Calculated properties

| formula | symmetry | case | experiment | functional | remark | result |
|---|---|---|---|---|---|---|
| BaPd2Zn2 | I4/mmm | - | - | r2SCAN meta-GGA | - | mean Bader charge (Ba) 1.28 e; mean Bader charge (Pd) -0.66 e; mean Bader charge (Zn) 0.02 e |
| HgGa2PbCl4 | C2/m | - | - | HSE06 hybrid DFT | - | formation energy -0.80 eV/atom |
| cubic yttrium oxide | - | Zr_Y–H_i complex | - | HSE06 hybrid DFT | shallow levels aren't counted | highest stable charge 2 e; lowest stable charge -2 e |
| AgTaNbS4 | P3m1 | - | - | r2SCAN+rVV10 | - | colour CIELAB (L*) 63; colour CIELAB (a*) 1; colour CIELAB (b*) -7; colour CIELAB (C*) 7 |
| Hf2Co2Ir2ZnIn | P-4m2 | - | - | r2SCAN meta-GGA | - | formation energy -0.55 eV/atom |
| MoCrP4 | Cm | - | - | PET-OMat-S (machine-learned potential) | - | volume 13.7 Å³/atom |
| Ba6HfO8 | Fm-3m | - | - | r2SCAN meta-GGA | - | bulk over shear modulus 1.93; longitudinal sound speed 4.75 km/s; transverse sound speed 2.63 km/s; mean sound speed 2.93 km/s; Debye temperature 318 K; minimum lattice thermal conductivity 0.74 W/(m K) |
| ordered Rb2AuBr0.5Cl0.5 | P2/m | - | - | r2SCAN+rVV10 shifted to the HSE06 gap | - | onset of direct absorption at 1 per μm 3.50 eV; calculated onset above band gap 0.24 eV; onset of direct absorption at 10 per μm 3.62 eV; direct absorption at 589 nm 0.00 per μm; efficiency of an ideal solar cell 0.5 μm thick by direct absorption 1.2 % |
| hexagonal C (0001) grown on Bi2Se3 (0001) | - | - | - | r2SCAN+rVV10 | this method failed a lab check: work of separation | work of separation 0.32 J/m² |
| Ba2PtIn6 | P-3m1 | - | - | r2SCAN meta-GGA | - | states at Fermi level with spin-orbit coupling 0.58 per eV per atom |
| Mn3Al4 | Immm | (001) surface | - | r2SCAN meta-GGA | - | surface energy 1.26 J/m2 |
| C10H18Br2N4S2Sn | P-1 | ε_[010] = +1.2%, uniaxial | unstrained C10H18Br2N4S2Sn (P-1): volume = 11.75 Å³/atom (293 K, diffraction) | PET-MAD-S 1.6+D3(BJ) (machine-learned potential) | doubtful: the cells may differ in a second way, such as a distortion that only some of them made, so their differences needn't come from the stated change | volume 11.3 Å³/atom |
| Au2CaSnS3Te | Cm | - | - | PET-MAD-S 1.6 (machine-learned potential) | - | formation energy -0.64 eV/atom |
| BiSn2Te4 | Fdd2 | - | - | r2SCAN+rVV10 | - | nearest neighbours (Sn–Te) 2.99 Å; nearest neighbours (Bi–Te) 3.02 Å |
| Ti/AlGaSb2 (110) contact | - | - | - | r2SCAN meta-GGA | - | interface energy -0.200 J/m² |
| rock-salt strontium telluride | - | Y_Sr, in the growth environment that most promotes this defect | - | r2SCAN+rVV10 with HSE06 band edges | further charges may be stable | formation energy with Fermi level in mid gap -0.60 eV |
| AlB2-type TaB2 | P6/mmm | +1.2% shear strain between [0001] and [11-20] | - | DFT (PBEsol) | - | density of states within about 0.2 eV of the Fermi level 0.327 states/eV per atom; mean Fermi velocity 8.868 10⁵ m/s; energy relative to the unstrained cell 0.986 meV/atom; shear stress 2.831 GPa |
| alpha-CoV2O6 | C2/m | - | - | r2SCAN+U | - | elastic constant (C46) -6.3 GPa |
| KAgIBr6 | P1 | - | - | r2SCAN+rVV10 | - | calculated band gap 0.26 eV |
| Rb2LuScO4 | Pmma | - | - | G0W0@r2SCAN | - | calculated band gap by G0W0 5.97 eV |
| SrPdGa3 | Cmcm | (001) surface, ending in SrPdGa over 2 Ga | - | r2SCAN meta-GGA | - | work function 3.23 eV |
| La6Zn4O13 | Cm | - | - | r2SCAN+U | - | shear modulus 40 GPa; Young's modulus 106 GPa |
| YMoN2 | Pnma | - | - | r2SCAN meta-GGA | - | reflectance (450 nm) 40 %; reflectance (550 nm) 37 %; reflectance (633 nm) 37 %; reflectance (650 nm) 37 % |
| β-lithium gallate | - | - | - | r2SCAN meta-GGA | - | largest longitudinal e 1.03 C/m²; largest longitudinal d 9.2 pC/N; largest shear d 12.2 pC/N; size of hydrostatic d 1.0 pC/N; largest longitudinal g 120 mV m/N; largest thickness coupling k2 9.4 % |